DFT results

compound, space group, system, method, remark, result, experimental value
Cs2Li2SeTe, "P4mm, No. 99", -, GGA-PBEsol, -, elastic stiffness c13 12.68 GPa; elastic stiffness c33 28.27 GPa; elastic stiffness c44 8.48 GPa; polycrystalline Poisson's ratio ν (Hill average) 0.250; polycrystalline P-wave velocity 2.773 km s⁻¹; shear sound speed (polycrystalline) 1.600 km s⁻¹, -
CaRuAl2, "P4/mmm, No. 123", -, GGA-PBEsol, -, "elastic stiffness c13 52.71 GPa; elastic stiffness c33 128.8 GPa; elastic stiffness c44 69.06 GPa; direction-averaged ωp 3.773 eV; bare in-plane plasma frequency ωp,ab 4.014 eV; intraband plasma energy for polarisation parallel to the c axis 3.239 eV", -
Al6As5Sb, "P3m1, No. 156", -, GGA-PBEsol, -, elastic stiffness c13 36.10 GPa; elastic stiffness c33 134.2 GPa; elastic stiffness c44 32.38 GPa; polycrystalline Poisson's ratio ν (Hill average) 0.270; empirical Vickers hardness estimate 5.592 GPa; polycrystalline P-wave velocity 5.555 km s⁻¹, -
TiZnIn2, "P4/mmm, No. 123", -, HSE06, -, elastic stiffness c13 55.57 GPa; elastic stiffness c33 171.3 GPa; elastic stiffness c44 46.20 GPa; polycrystalline Poisson's ratio ν (Hill average) 0.260; polycrystalline P-wave velocity 4.635 km s⁻¹; shear sound speed (polycrystalline) 2.642 km s⁻¹, -
BaAl2PbO6, "R-3, No. 148", -, GGA-PBEsol, -, elastic stiffness c13 37.50 GPa; elastic stiffness c33 174.2 GPa; elastic stiffness c44 24.48 GPa; polycrystalline Poisson's ratio ν (Hill average) 0.295; polycrystalline P-wave velocity 5.506 km s⁻¹; shear sound speed (polycrystalline) 2.967 km s⁻¹, -
Mg3ZnTi2O8, "R-3m, No. 166", -, GGA-PBEsol, -, elastic stiffness c13 107.5 GPa; elastic stiffness c33 278.3 GPa; elastic stiffness c44 69.57 GPa; polycrystalline Poisson's ratio ν (Hill average) 0.301; polycrystalline P-wave velocity 8.081 km s⁻¹; shear sound speed (polycrystalline) 4.314 km s⁻¹, -
omega-Ti, -, -, LDA, -, elastic stiffness c13 67.46 GPa; elastic stiffness c33 262.9 GPa; elastic stiffness c44 53.04 GPa; polycrystalline Poisson's ratio ν (Hill average) 0.295; polycrystalline P-wave velocity 6.418 km s⁻¹; shear sound speed (polycrystalline) 3.461 km s⁻¹, "C13 = 60.8 GPa (300 K, measured polycrystal stiffness), C33 = 228.4 GPa (300 K, measured polycrystal stiffness), C44 = 70.5 GPa (300 K, measured polycrystal stiffness); Ti (P63/mmc): transverse speed of sound = 3000 m/s (mean value); Ti (hcp, P63/mmc): Poisson's ratio = 0.34, longitudinal speed of sound = 6021 m/s (polycrystal)"
GaAl4Sb2As3, "I-4m2, No. 119", -, GGA-PBEsol, -, elastic stiffness c13 47.71 GPa; elastic stiffness c33 91.89 GPa; elastic stiffness c44 44.07 GPa; polycrystalline Poisson's ratio ν (Hill average) 0.269; empirical Vickers hardness estimate 5.254 GPa; polycrystalline P-wave velocity 5.085 km s⁻¹, -
TaCu2Al, "P4mm, No. 99", -, GGA-PBEsol, -, elastic stiffness c13 144.8 GPa; elastic stiffness c33 185.0 GPa; elastic stiffness c44 122.2 GPa; polycrystalline Poisson's ratio ν (Hill average) 0.312; polycrystalline P-wave velocity 5.076 km s⁻¹; shear sound speed (polycrystalline) 2.656 km s⁻¹, -
NaIrF6, "R-3, No. 148", -, GGA-PBEsol, doubtful: it relaxed to a cell whose proportions differ from the given one's by over 8%, elastic stiffness c13 5.06 GPa; elastic stiffness c33 16.24 GPa; elastic stiffness c44 9.90 GPa; largest atomic spin magnetic moment 0.994 Bohr magnetons; shear sound speed (polycrystalline) 1.139 km s⁻¹, -
Mg3MnN2O, "P4/mmm, No. 123", -, GGA-PBEsol, -, elastic stiffness c13 68.92 GPa; elastic stiffness c33 308.5 GPa; elastic stiffness c44 95.49 GPa; largest atomic spin magnetic moment 2.365 Bohr magnetons; polycrystalline Poisson's ratio ν (Hill average) 0.204; polycrystalline P-wave velocity 8.194 km s⁻¹, -
ScAgS2, "P3m1, No. 156", -, GGA-PBEsol, -, elastic stiffness c13 64.84 GPa; elastic stiffness c33 126.0 GPa; elastic stiffness c44 13.85 GPa; polycrystalline Poisson's ratio ν (Hill average) 0.376; polycrystalline P-wave velocity 4.924 km s⁻¹; shear sound speed (polycrystalline) 2.196 km s⁻¹, -
BeZnGe2N4, "I-4, No. 82", -, GGA-PBEsol, -, elastic stiffness c13 144.6 GPa; elastic stiffness c33 300.3 GPa; elastic stiffness c44 163.4 GPa; polycrystalline Poisson's ratio ν (Hill average) 0.244; polycrystalline P-wave velocity 7.872 km s⁻¹; shear sound speed (polycrystalline) 4.580 km s⁻¹, -
LiCd2AlTe4, "I-42m, No. 121", -, GGA-PBEsol, -, elastic stiffness c13 29.69 GPa; elastic stiffness c33 44.54 GPa; elastic stiffness c44 19.13 GPa; polycrystalline Poisson's ratio ν (Hill average) 0.330; polycrystalline P-wave velocity 3.231 km s⁻¹; shear sound speed (polycrystalline) 1.628 km s⁻¹, -
Pd2AuIn, "P4/mmm, No. 123", -, r²SCAN, -, elastic stiffness c13 131.6 GPa; elastic stiffness c33 205.9 GPa; elastic stiffness c44 75.99 GPa; polycrystalline Poisson's ratio ν (Hill average) 0.337; polycrystalline P-wave velocity 4.198 km s⁻¹; shear sound speed (polycrystalline) 2.082 km s⁻¹, -
NpAlGa, P6/mmm, 1 + 1 superlattice, GGA-PBEsol, -, elastic stiffness c13 54.70 GPa; elastic stiffness c33 127.9 GPa; elastic stiffness c44 94.90 GPa; largest atomic spin magnetic moment 3.097 Bohr magnetons; polycrystalline Poisson's ratio ν (Hill average) 0.285; polycrystalline P-wave velocity 3.760 km s⁻¹, -